Calculated properties

ZrRuP2 (space group Pnma)
functional: r2SCAN+rVV10
ΔEf: -1.0 eV/atom

Cd4BeSe5 (space group I-4)
functional: r2SCAN+rVV10
Cd phonon band center: 101 1/cm
Be phonon band center: 433 1/cm
Se phonon band center: 153 1/cm

scheelite strontium tungstate
functional: DFT (r2SCAN)
VRH shear modulus G: 35.56 GPa
Young's modulus (Voigt–Reuss–Hill average): 91.96 GPa
C11: 126.4 GPa
C12: 63.54 GPa
C13: 45.45 GPa
C33: 110.0 GPa

Sn2O(SO4) (space group P-421c)
functional: r2SCAN shifted to the HSE06 gap
RI at 589 nm (polarization ⊥ c): 1.95
refractive index along the c axis at 589 nm: 1.94

NbNiP2 (space group Pnma)
functional: DFT (r2SCAN)
reflectance at 450 nm: 45 %
reflectance at 550 nm: 48 %
reflectance at 633 nm: 49 %
reflectance at 650 nm: 49 %

CdI2-type silicon disulfide, P = 1.5 GPa
functional: HSE06+BSE
binding energy of the first direct exciton: 0.262 eV
refractive index at λ = 589 nm from the Bethe–Salpeter equation: 2.867

La2Au4Ga3Ge (space group P-4m2)
functional: DFT (r2SCAN)
NN Au–Ga separation: 2.52 Å
NN Au–Ge separation: 2.61 Å
NN La–Au separation: 3.41 Å

ordered HgSe0.75Te0.25 (space group P3m1)
functional: revPBE0
remark: doubtful: the run may have ended in a false, metastable or unconverged electronic or spin state
calculated bandgap energy: 0.6 eV

CuMnPdO4 (space group Imma)
functional: r2SCAN+U
EFG tensor eigenvalue Vzz for Cu: -2.00 ×10²¹ V/m²
ηQ(Cu): 0.57
magnitude of e²qQ/h at the Cu site: 10.6 MHz
highest zero-field quadrupole resonance frequency of the Cu nuclei: 5.61 MHz
EFG tensor eigenvalue Vzz for Mn: -3.53 ×10²¹ V/m²
ηQ(Mn): 0.78

YTiO3 (space group Cc)
functional: r2SCAN+U
volume per atom: 13 Å^3/atom
experiment: YTiO3 (Pnma): volume = 11.55 Å³/atom (293 K, diffraction)

NaTlUBr6 (space group P-31c)
functional: r2SCAN+U shifted to the HSE06 gap
static index of refraction (electronic only): 1.82
electronic dielectric constant: 3.32
589 nm refractive index: 1.87
long-wavelength Δn: 0.000
birefringence Δn at 589 nm: 0.000
Abbe no.: 19

MgVF4 (space group Cmmm)
functional: r2SCAN+U
average second-order on-site IFC of Mg atoms: 189 N/m
average second-order on-site IFC of V atoms: 262 N/m
average second-order on-site IFC of F atoms: 126 N/m

Nb2Cr3Al (space group R-3m)
functional: DFT (r2SCAN)
Tc using a Morel–Anderson pseudopotential μ* of 0.10: 0.16 K
Tc using a Morel–Anderson pseudopotential μ* of 0.16: 0.00 K

Th3IrH4O4 (space group P4/mbm)
functional: the RPA on the volume (on r2SCAN's orbitals)
volume in the random-phase approximation: 12.52 Å^3/atom

KCaZnF6 (space group Imma)
functional: hybrid DFT (HSE06)
size of the largest magnetic moment inside any zinc atomic sphere: 0.30 μB
size of the largest magnetic moment inside any fluorine atomic sphere: 0.17 μB

ScCoB (space group Pnma)
functional: DFT (r2SCAN)
N_3d(EF) of Sc in states/(eV·Sc atom): 0.36
N_3d(EF) of Co in states/(eV·Co atom): 0.53
N_2p(EF) of B in states/(eV·B atom): 0.20

α-dysprosium
functional: vdW-DF-cx
volume per atom: 30 Å^3/atom
experiment: volume = 31.53 Å³/atom (49 K, diffraction)

Cs5AsS4Cl2 (space group Amm2)
functional: r2SCAN+rVV10
average Cs Bader charge: 0.83 e
average As Bader charge: 1.24 e
average S Bader charge: -0.92 e
average Cl Bader charge: -0.85 e

CaNiO2 (space group P4/mmm), P = 8 GPa
functional: PBEsol+DMFT
maximum dynamically screened moment of a d shell in the paramagnetic state: 1.402 μB
largest equal-time local magnetic moment of any d shell: 1.640 μB

BaZnCu2 (space group C2/m)
functional: hybrid DFT (HSE06)
calculated bandgap energy: 0.0 eV

SrTbAuTe3 (space group Cmcm)
functional: r2SCAN+rVV10
NN Au–Te separation: 2.75 Å
NN Tb–Te separation: 3.10 Å
NN Sr–Te separation: 3.37 Å

Al2Ti4N3 (space group P-3m1), (01-12) surface
functional: DFT (r2SCAN)
surface energy σ: 1.6 J m-2

V6Mo5Al (space group Immm)
functional: DFT (r2SCAN)
average QTAIM atomic volume of V: 11.1 Å³
average QTAIM atomic volume of Mo: 18.3 Å³
average QTAIM atomic volume of Al: 13.1 Å³

Zr3In2Al (space group P4/mmm)
functional: DFT (r2SCAN)
c-axis resistivity–mean free path product: 38.12 10⁻¹⁶ Ω m²

BaCu2F8 (space group C2), electrons
functional: r2SCAN+SOC
remark: The undoped crystal's own electrons and holes change the coefficient by 10 μV/K or more up to 10¹⁹ per cm³ at 900 K, and the second set's often at heavier doping and lower temperature too. Those values hang on the gap, and on giving electrons and holes the same relaxation time. r2SCAN usually makes a gap too narrow. HSE06 gives these bands a gap of 3.42 eV; The electrons are so heavy that they may hop rather than move in bands, which the calculation assumes
600 K Seebeck coefficient when doped to 1e+18 carriers per cubic centimeter: -835 μV K⁻¹
600 K Seebeck coefficient when doped to 1e+19 carriers per cubic centimeter: -637 μV K⁻¹
600 K Seebeck coefficient when doped to 1e+20 carriers per cubic centimeter: -438 μV K⁻¹
600 K Seebeck coefficient when doped to 1e+21 carriers per cubic centimeter: -238 μV K⁻¹

Pd3BiTe (space group P2/m)
functional: DFT (r2SCAN)
color coordinate L*: 78
a* (CIELAB colour): 0.00
CIELAB b*: 4
C* value in CIELAB color space: 4

Ga2Al2N3P (space group P3m1), +1.6% (0001) biaxial strain
functional: HSE12s
volume per atom: 13 Å^3/atom

LiScIrSb (space group F-43m)
functional: MS2
calculated Eg^dir: 1.203 eV

SrIr6SiAs3 (space group P-6m2)
functional: DFT (r2SCAN)
remark: metallic, and in good metals electrons carry most of the heat
longitudinal acoustic velocity: 4.63 km s⁻¹
sound velocity vT (shear mode): 2.12 km s⁻¹
average acoustic velocity: 2.39 km s⁻¹
T_Debye: 284 K
lower limit of lattice thermal conductivity: 0.79 W m-1 K-1

TiTaNi (space group Fddd)
functional: DFT (r2SCAN)
unsigned on-site spin magnetic moment (Ti, w/ SOC): 0.24 μB
total spin mag. moment incl. SO coupling: 0.24 μB per formula unit

Pt2GaCrO8 (space group Cmmm)
functional: hybrid DFT (HSE06)
calculated bandgap Eg for a single spin orientation: 2.54 eV

ordered Hg0.5Zn0.5S (space group Cm)
functional: r2SCAN+SOC
remark: The undoped crystal's own electrons and holes change the coefficient by 10 μV/K or more up to 10¹⁸ per cm³ at 900 K, and the second set's often at heavier doping and lower temperature too. Those values hang on the gap, and on giving electrons and holes the same relaxation time. r2SCAN usually makes a gap too narrow. HSE06 gives these bands a gap of 1.52 eV
Seebeck coefficient S (undoped, DOS scattering, 600 K): -740 μV K⁻¹
Seebeck coefficient S (undoped, DOS scattering, 900 K): -486 μV K⁻¹